First-principles data

Calculations on manganese(II) metasilicate (MnSiO3) (space group #15) with r2SCAN+U yield a NN Si–O separation of 1.61 Å and a NN Mn–O separation of 2.05 Å.
With r2SCAN+U shifted to the HSE06 gap, we obtain for KTlMnF6 (space group P-31c) a computed offset of the absorption onset above the band gap of 0.48 eV, a lowest photon energy with direct absorption coefficient α_dir ≥ 10 μm⁻¹ of 6.31 eV, an α_dir(589 nm) of 0.00 per μm and a η_max of an ideal 0.5 μm thick solar cell (direct transitions only) of 3.6 %.
Calculations on molybdenum triboride (MoB3) (space group #166) with DFT (r2SCAN) (remark: metallic, and in good metals electrons carry most of the heat) yield a Wiedemann–Franz electronic thermal conductivity at 300 K of 38 W m⁻¹ K⁻¹, a B/G of 1.20, a longitudinal sound velocity vL of 10.1 km s⁻¹, a sound velocity vT (shear mode) of 6.33 km s⁻¹, a mean sound velocity vm of 6.97 km s⁻¹, a Debye temperature TD of 993 K and an amorphous limit of the lattice thermal conductivity of 2.9 W m⁻¹ K⁻¹.
With hybrid DFT (HSE06), we obtain for a random substitutional alloy of Bi2Te2Se0.133S0.867 (space group #166) a computed Eg of 0.75 eV.
With r2SCAN+rVV10, we obtain for Er6NiI10 (space group P-1) a cell volume per atom of 35.4 Å3/atom.
With DFT (r2SCAN), we obtain for Ti2TaAuC (space group #123) a ⟨μ_spin(Ti)⟩ including induced moments of 0.48 μ_B.
With DFT (r2SCAN), we obtain for KCuPaS3 (space group #63) an average electron effective mass of 5.90 m_e.
With r2SCAN shifted to the HSE06 gap, we obtain for Ba2RuO5(OH) (space group #8) a refractive index at 589 nm for light polarized at 5° to a of 2.22, a refractive index for 589 nm light polarised parallel to the b-axis of 2.57 and a principal refractive index at 589 nm (axis nearly normal to the ab plane) of 2.58.
Calculations on Ni incorporated on the Hg sublattice in HgBeSe2 (space group #33) (growth conditions giving the lowest defect formation energy) with r2SCAN with HSE06 band edges (remark: further charges may be stable) yield a defect formation enthalpy with the Fermi energy at midgap of 0.61 eV.
With r2SCAN+rVV10, we obtain for TlAlW2O8 (space group #164) a density ρ of 6.24 g/cm3, an energy above the convex hull of competing phases of 45 meV per atom and a cohesive energy of the solid of 6.17 eV per atom.
Calculations on MnPd3Cu4 (space group #71) with DFT (r2SCAN) yield an incompressibility of 161 GPa.
In the lab, MgAg2GaF7 (Imma) shows a = 7.257, b = 10.21, c = 7.664 Å (powder, on the paper's own axes). With hybrid DFT (HSE06), we obtain for MgAg2GaF7 (space group Imma) an a-axis length of 7.309 Å, a cell length b of 10.28 Å and a c lattice constant of 7.770 Å.
With HSE06 + spin-orbit coupling, we obtain for n-type conduction in potassium metazirconate (K2ZrO3) (space group #62) a thermoelectric power (TEP) at 600 K with doping of 1e+18 per cubic centimetre of -502 μV/K, a thermoelectric power (TEP) at 600 K with doping of 1e+19 per cubic centimetre of -306 μV/K and a thermoelectric power (TEP) at 600 K with doping of 1e+20 per cubic centimetre of -132 μV/K.
With DFT (r2SCAN), we obtain for Y5Zn4Al (space group P4/mmm) a mean imaginary part of the interband dielectric function from 800 to 2500 nm of 15.
With DFT (r2SCAN), we obtain for Cs2PdAuO4 (space group #38) a local magnetic moment on Pd of 0.33 μ_B and a local magnetic moment on Au of 0.06 μ_B.
With DFT (PBEsol), we obtain for SrLaCu2As2 (space group #164) a formation enthalpy of -0.89 eV per atom.